Calculated properties

DFT-r2SCAN run on Na2PbP2O7 (space group P-1) finished: E_hull = 0.0 meV atom⁻¹, cohesive energy = 4.94 eV/atom, crystallographic density D_x = 4.48 g/cm3, ΔH_f (incl. SOC) = -2.276 eV/atom
r2SCAN+U+rVV10 run on TlNi2GeO3(AsO4) (space group P31c) finished: volume per atom = 12.7 Å^3/atom
r2SCAN with HSE06 band edges run on Li2HfF6 (space group P-31m), point defect O_F finished: zero-phonon energy for electron capture at a centre of charge 0 = 5.46 eV, lattice relaxation energy for electron capture by the 0 charge state = 1.99 eV, mean phonon energy E_ph for capture of an electron by the 0 charge state = 57 meV, lower limit on the Huang–Rhys factor for electron capture by a center of charge 0 = 34.9, PL band maximum ħω_max for radiative capture of a CBM electron in charge state 0 = 3.47 eV
r2SCAN+rVV10 run on KAs4O6I (space group P6/mmm) finished: 2p orbital population per O atom (occupied states) = 4.8, band center ε_2p − E_VBM of occupied O states = -4.32 eV, 5p orbital population per I atom (occupied states) = 5.5, band center ε_5p − E_VBM of occupied I states = -1.50 eV
r2SCAN+U+rVV10 run on Rb2SrMnI6 (space group R-3) finished: absolute value of the nuclear quadrupole coupling constant of strontium = 11.4 MHz, maximum strontium nuclear quadrupole resonance (NQR) frequency = 1.90 MHz, V_zz(Mn) = 0.32 ×10²¹ V/m², Mn-site field-gradient asymmetry parameter = 0.00, absolute value of the nuclear quadrupole coupling constant of manganese = 2.56 MHz, maximum manganese nuclear quadrupole resonance (NQR) frequency = 0.767 MHz
DFT-HSE06 run on Hf9Cd3CN2 (space group P-3m1) finished: N(E) within ~0.4 eV of E_F = 0.391 states/eV per atom
DFT-PBEsol run on Co5AlCu (space group I4mm), on the lattice of Co5NiCu finished: net magnetic moment μ = 0.90 μB per atom
DFT-HSE06 run on (331)-oriented vacancy-ordered double perovskite Cs2TeBr6 surface (space group Fm-3m), terminated by 2 Br (out of CsBr3), with CsBr (out of CsBr3) and Te beneath, from the bulk band edges finished: surface electron affinity χ = 4.11 eV
r2SCAN+rVV10 run on K2NaYBr6 (space group P21/c) finished: absolute value of the nuclear quadrupole coupling constant of sodium = 0.420 MHz, maximum sodium nuclear quadrupole resonance (NQR) frequency = 0.229 MHz, V_zz(Y) = 0.82 ×10²¹ V/m², Y-site field-gradient asymmetry parameter = 0.42
r2SCAN+rVV10 run on orthorhombic ZrGe2(010)/cubic TiN(100) finished: work per unit area to separate the interface into two free surfaces = 1.71 J/m^2, shortest interatomic distance across the interface = 2.16 angstrom, contact potential difference (CPD) = 0.891 eV
HISS run on TaFeRh2 (space group P4/mmm) (remark: doubtful: it relaxed to a cell whose proportions differ from the given one's by over 8%) finished: N(E) within ~0.2 eV of E_F = 0.227 states/eV per atom, spin polarization near E_F = -56.49 %, largest on-site spin moment = 3.348 μB
r2SCAN+rVV10 run on monoclinic TiO(001)/orthorhombic BiGaO3(001) finished: shortest interatomic distance across the interface = 1.85 angstrom, interfacial dipole shift = -1.21 eV
r2SCAN shifted to the HSE06 gap run on Tl3InF6 (space group Fm-3m) finished: zero-frequency electronic refractive index = 1.78, high-frequency dielectric constant = 3.17, refractive index at a wavelength of 589 nm = 1.83, Abbe coefficient = 21, threshold energy for direct absorption of 1 per micrometer = 3.68 eV, computed blueshift of the absorption onset from the bandgap = 0.03 eV [experiment: refractive index = 1.746 (cubic, single crystal, at 589 nm)]
DFT-r2SCAN run on SrCu8Zn4 (space group I4/mmm) finished: elastic tensor component C11 = 154 GPa, elastic tensor component C12 = 42.3 GPa, elastic tensor component C13 = 65.5 GPa, elastic tensor component C33 = 192 GPa, elastic tensor component C44 = 20.5 GPa, elastic tensor component C66 = 30.7 GPa
r2SCAN+U run on Y2Fe2O7 (space group Fd-3m) finished: d ln μ/d ln V of the magnetic moment μ = 0.29, bulk modulus (K) = 188 GPa
DFT-HSE06 run on Sm2GeB2O8 (space group Pbcn) (remark: 4f levels left out) finished: computed E_g = 6.66 eV
r2SCAN+rVV10 run on C13H11NO3S (space group P-1) finished: 2p orbital population per N atom (occupied states) = 1.9, band center ε_2p − E_VBM of occupied N states = -8.23 eV, 3p orbital population per S atom (occupied states) = 3.8, band center ε_3p − E_VBM of occupied S states = -2.84 eV
DFT-r2SCAN run on Ca2FeAlPO3 (space group P4/nmm) finished: shear modulus G = 75.5 GPa, E = 184 GPa, Poisson's ratio ν = 0.22, crystallographic density D_x = 3.92 g/cm3, bulk modulus (K) = 107 GPa, elastic anisotropy index Aᵁ = 0.62
DFT-r2SCAN run on Y3Ru3Ga (space group Cmcm), 99Ru Mössbauer spectrum finished: ⟨δ⟩ relative to Ru metal = 0.14 mm/s
r2SCAN + spin-orbit coupling run on Rb3Au3Sb2 (space group R-3m), mobile electrons finished: Seebeck coefficient (1e+18 cm⁻³ doping, 300 K) = -371 μV K⁻¹, Seebeck coefficient (1e+19 cm⁻³ doping, 300 K) = -184 μV K⁻¹, Seebeck coefficient (1e+20 cm⁻³ doping, 300 K) = -69 μV K⁻¹, Seebeck coefficient (1e+21 cm⁻³ doping, 300 K) = -42 μV K⁻¹
DFT-HSE06 run on BaSb2O4 (space group C2/m) finished: high-frequency dielectric constant = 3.58, refractive index = 1.89, birefringence Δn = 0.219, sub-bandgap reflectance = 0.095, electronic polarizability α_e = 16.0 Å³ per formula unit
r2SCAN + spin-orbit coupling run on Ca3W2N6 (space group I4/mmm), mobile electrons (remark: The undoped crystal's own electrons and holes change the coefficient by 10 μV/K or more up to 10²⁰ per cm³ at 300 K, up to 10²¹ at 600 K and up to 10²¹ at 900 K, and the second set's often at heavier doping and lower temperature too. Those values, of which some even have their sign reversed, hang on the overlap, and on giving electrons and holes the same relaxation time. r2SCAN can close a real gap. HSE06 gives these bands no gap) finished: maximum power factor divided by relaxation time at 600 K = 0.22 ×10¹⁰ W/(m K² s), maximum power factor divided by relaxation time at 900 K = 0.78 ×10¹⁰ W/(m K² s)
r2SCAN+U run on orthorhombic Ni4Nb2O9 (space group Pbcn), at 600 K finished: 50% quantile of the κ_L-weighted phonon frequency distribution for a 100 nm grain size = 73 1/cm, 90% quantile of the κ_L-weighted phonon frequency distribution for a 100 nm grain size = 183 1/cm
DFT-r2SCAN run on CsLiF2 (space group C2/c) finished: α_e = 5.07, electron polaron binding energy E_p = 170 meV, effective mass of the electron polaron = 2.0 m_e, mean polar LO phonon energy = 31 meV
r2SCAN + spin-orbit coupling run on 3C-SiC finished: thermoelectric power of the undoped crystal at 900 K with density-of-states scattering = -907 μV K⁻¹
DFT-r2SCAN run on MnFe6Co2 (space group C2/m) finished: D(E_F) = 0.63 per eV per atom
r2SCAN+rVV10 run on AgCdAlTe3 (space group Cm) finished: LTC in the direction of easiest heat flow at 300 K from the phonon Boltzmann equation at the r2SCAN level = 2.04 W/m·K, increase in lattice thermal conductivity on isotopic purification at 300 K (dispersion-corrected r2SCAN) = 0.52 %
PET-OMat-S (machine-learned potential) run on Fe7Ni (space group Pmmm), +1% biaxial strain in the (100) plane finished: total energy per atom referenced to zero strain = 1.178 meV atom⁻¹, average in-plane stress (tensile positive) = 1.667 GPa
HISS+SOC run on IrPt2AgO6 (space group R3) finished: computed E_g = 1.43 eV
HSE06+D3 run on cinnabar (HgS) (space group P3221), at 0.5 GPa finished: volume per atom = 24.6 Å^3/atom [experiment: HgS (P3221) at ambient pressure: volume = 23.55 Å³/atom (diffraction)]
r2SCAN + spin-orbit coupling run on CoNi5 (space group P4/mmm) finished: orbital moment per Co atom (M ∥ c) = 0.082 μB, Co orbital moment for magnetization along the a axis = 0.069 μB
DFT-r2SCAN run on Ba2CoZnN (space group P4/mmm) finished: N(E) within ~0.4 eV of E_F = 0.596 states/eV per atom